{"formula": "PuO2 (Fm-3m, 12 atoms per cell, diffraction)", "source": "lab-measured", "unit cell volume [Å³]": 157.1}
{"formula": "AgGaS2 (chalcopyrite, I-42d, Z = 4, single crystal, 298 K, single-crystal x-ray diffraction)", "source": "lab-measured", "unit cell volume [Å³]": 342.5}
{"formula": "EuOF (rhombohedral, R-3m, 18 atoms per cell, hexagonal axes)", "source": "lab-measured", "unit cell volume [Å³]": 252.7}
{"formula": "Cs6K3AlSb4 (P63/mmc, Z = 2, diffraction)", "source": "lab-measured", "unit cell volume [Å³]": 1218}
{"formula": "Fe3O4 (Fd-3m, 56 atoms per cell, approximate value)", "source": "lab-measured", "unit cell volume [Å³]": 592.7}
{"formula": "Pr2Al19Co6 (C2/m, Z = 4, diffraction)", "source": "lab-measured", "unit cell volume [Å³]": 1704}
{"formula": "Ni4N (cubic, Fe4N type, Pm-3m, Z = 1)", "source": "lab-measured", "unit cell volume [Å³]": 51.48}
{"formula": "Cr2O3 (corundum, R-3c, hexagonal axes, Z = 6)", "source": "lab-measured", "unit cell volume [Å³]": 285.4}